Calculated properties

compound	symmetry	case	method	remark	result	experiment
Fe₂MnCr	Immm, No. 71	-	r2SCAN	-	wavelength (dip in reflectance) 430 nm; reflectance (dip in reflectance) 51 %	-
Sr₈P₅Se	I-4, No. 82	-	r2SCAN+rVV10	-	absorption of a small sphere in water (400 to 700 nm) 3.5 μm²/μm³; absorption of a small sphere in water (700 to 1350 nm) 3.6 μm²/μm³	-
GaFeBi₂O₆	Pc, No. 7	-	r2SCAN+U	-	bulk modulus 113 GPa	-
ZnPdScY	F-43m, No. 216	-	r2SCAN	-	plasma frequency 4.69 eV; rms Fermi velocity 5.48 ×10⁵ m/s; resistivity times mean free path 12.7 ×10⁻¹⁶ Ω m²	-
U₂K₂O₇	P2₁/c, No. 14	p-type carriers	r2SCAN + SOC	-	highest power factor over relaxation time (300 K) 6.4 ×10¹⁰ W/(m K² s); highest power factor over relaxation time (600 K) 13 ×10¹⁰ W/(m K² s); highest power factor over relaxation time (900 K) 16 ×10¹⁰ W/(m K² s)	-
PaCuFrS₃	Cmcm, No. 63	-	r2SCAN+rVV10	-	largest spin moment within a sphere 0.92 μB	-
Mo₂CaSrO₈	I-4m2, No. 119	conduction-band electrons	r2SCAN + SOC	-	Seebeck coefficient at 300 K (doping 1e+18 per cm³) -522 μV/K; Seebeck coefficient at 300 K (doping 1e+19 per cm³) -325 μV/K; Seebeck coefficient at 300 K (doping 1e+20 per cm³) -145 μV/K; Seebeck coefficient at 300 K (doping 1e+21 per cm³) -39 μV/K	-
Rh₃YSi₂	P6/mmm, No. 191	-	HSE06	-	formation energy -1.3 eV per atom	-
In₂Ba₄Te₂Se₅	P4/mbm, No. 127	-	r2SCAN	-	net magnetic moment 0.0 μB per atom	-
Sc₁₀Ge₃Sb₃	P-62m, No. 189	-	r2SCAN	-	states at Fermi level with spin-orbit coupling 0.71 per eV per atom	-
NiMgSrH₄	P2₁3, No. 198	vacant strontium site	r2SCAN with HSE06 band edges	-	transition level above valence band (-1/-2) 1.15 eV; transition level below conduction band (-1/-2) 1.65 eV	-
SrHf0.375Zr0.625O3	I4/mcm	random alloy	r2SCAN	The cell didn't keep the structure that is given, since the atoms of one kind of site moved 0.36 Å together, so its values are those of a distorted form	formation energy -3.6 eV per atom	-
AuAgCl₄	C2/m, No. 12	-	r2SCAN+D3(BJ)	-	volume 26 Å³ per atom	AuAgCl4 (C2/c): volume = 24.88 Å³/atom (diffraction)
P2₁/m Bi₂In₄S₉(100) with a F-43m GaP(110) overlayer	-	-	r2SCAN+rVV10 with HSE06 band edges	-	valence offset (film less substrate) 2.04 eV; conduction offset (film less substrate) 1.95 eV	-
ilmenite-type ZnSiO₃	-	germanium replacing silicon, 1 of 8 replaced	SevenNet-l3i5+D3(BJ) (machine-learned potential)	-	substitution energy 3.0 eV	-
NbBi₂SrO₆	R3, No. 146	-	SevenNet-0 (machine-learned potential)	doubtful: it relaxed to a cell whose proportions differ from the given one's by over 8%	formation energy -2.0 eV per atom	-
MgNa₂SiO₄	Pc, No. 7	-	r2SCAN	-	rms displacement along one axis at 298 K (Na) 0.114 Å; rms displacement along one axis at 298 K (Mg) 0.083 Å; rms displacement along one axis at 298 K (Si) 0.073 Å; rms displacement along one axis at 298 K (O) 0.098 Å	-
PtBa₄P	P2/m, No. 10	-	r2SCAN+rVV10	-	nearest neighbours (Ba–Pt) 3.11 Å; nearest neighbours (Ba–P) 3.13 Å	-
P-3m1 Ba₃MgNb₂O₉(10-12) on a F-43m InP(100) substrate, fit 2	-	-	r2SCAN+rVV10	-	work of separation 0.944 J/m²; shortest distance across 2.23 Å; interface dipole -1.05 eV	-
Bi₂SrS₆	P-31m, No. 162	[1-100] axis strained uniaxially by -1%	r2SCAN+SOC	-	energy relative to the unstrained cell 0.286 meV/atom; uniaxial stress, positive in tension -0.335 GPa	-
Ta4Au	I4/m	+1% biaxial strain in the (110) plane	HISS	-	computed band gap 0.0 eV	-
CsCl-type InLa(111) surface	-	terminated by half a layer of In over La	r2SCAN	-	outer atoms move out from slab middle (In) -0.37 Å	-
TiPbRb₂O₄	R3m, No. 160	-	r2SCAN	-	formation energy -2.2 eV per atom	-
TaRhNi4	F-43m	-2% biaxial strain in the (111) plane	PET-OMat-S (machine-learned potential)	-	energy relative to the unstrained cell 13.57 meV/atom; mean in-plane stress, positive in tension -9.216 GPa	-